| Crystal | Symmetry | Case | lab value | Method | Atomic volume [Å3/atom] |
|---|---|---|---|---|---|
| Ga0.625Fe0.375P | F-43m | random alloy | - | r2SCAN | 20 |
| MgPt<sub>6</sub>Al<sub>8</sub> | R-3, #148 | - | - | r2SCAN | 16 |
| Na<sub>2</sub>BaOsO<sub>5</sub> | Immm, #71 | - | - | r2SCAN | 14 |
| Ti<sub>6</sub>In<sub>2</sub>H | Fm-3m, #225 | - | - | r2SCAN | 16 |
| Cu2SbAsS8 | C2 | - | - | HSE06+D3(BJ) | 24 |
| Bi2S3 | P31c | +0.8% biaxial strain in the (0001) plane | unstrained Bi2S3 (Pnma): volume = 24.91 Å³/atom (diffraction) | HSE06 | 27 |
| ordered Cs<sub>0.5</sub>Rb<sub>0.5</sub>Po<sub>2</sub> | P4/mmm, #123 | - | - | r²SCAN+rVV10 | 45 |
| B2 NiMn | - | uniaxially strained by -2% along [001] | unstrained NiMn (Pm-3m): volume = 13.23 Å³/atom (diffraction) | r2SCAN | 12 |
| CuRuO3 | R3c | - | - | r2SCAN | 10 |
| LaMgZn | P-6m2, #187 | - | - | r2SCAN | 25 |
| MgSc<sub>3</sub>N | Pm-3m, #221 | - | - | LDA | 17 |
| thortveitite-type In<sub>2</sub>Si<sub>2</sub>O<sub>7</sub> | - | - | volume = 11.89 Å³/atom (300 K, diffraction) | vdW-DF-cx | 12 |